Calculated properties

Ba2Pd9Sb3 [C2/c] / r2SCAN / formation energy from the elements: -0.62 eV per atom
monoclinic In$_{7}$N$_{2}$P$_{3}$As$_{2}$ [Cm] / r2SCAN+D3(BJ)-ATM / formation energy from the elements: -0.19 eV per atom
tetragonal BaWO$_{4}$ [I4$_{1}$/amd] / r2SCAN / formation energy from the elements: -2.84 eV per atom [experiment: BaWO4 (I41/a): formation enthalpy -1703 kJ/mol (298 K)]
monoclinic AuSe [C2/m] / r2SCAN+rVV10, corrected for spin-orbit coupling / formation energy from the elements: -0.08 eV per atom [experiment: formation enthalpy -8.361 kJ/mol (powder, 298.15 K, EMF of solid-state galvanic cells)]
cubic Ba$_{4}$Cu$_{3}$Ge$_{20}$ [Pm$\bar{3}$n] / RPBE / formation energy from the elements: -0.26 eV per atom
monoclinic Sc$_{3}$AsTe [P2$_{1}$/m] / r2SCAN+rVV10 / formation energy from the elements: -1.21 eV per atom
rhombohedral CaMg$_{3}$C$_{4}$N$_{8}$ [R$\bar{3}$m] / PET-OMAD-S (machine-learned potential) / formation energy from the elements: -0.74 eV per atom
OsAl2 [I4/mmm] / r2SCAN+D3 / formation energy from the elements: -0.65 eV per atom
TiGeO4 [Cmmm] / r2SCAN / formation energy from the elements: -2.56 eV per atom
Cs2CrO3 [Cmce] / PBE+U / formation energy from the elements: -1.96 eV per atom
α-LiUO$_{2}$(PO$_{4}$) [P$\bar{1}$] / r2SCAN / formation energy from the elements: -2.85 eV per atom
TiPdZnAl [F-43m] / PBEsol / formation energy from the elements: -0.52 eV per atom